- Pb2FeOsO6 (space group R3), pH: 7: a Pourbaix diagram (r²SCAN, with tabulated energies of ions and oxides) ΔG$_{pbx}$ (pH 7, 1.23 V) 0.13 eV atom⁻¹, fraction of non-O, non-H atoms dissolved or released as gas at pH 7 and 1.23 V 25 %, PBR based on oxygen-containing solid products (pH 7, 1.23 V) 0.9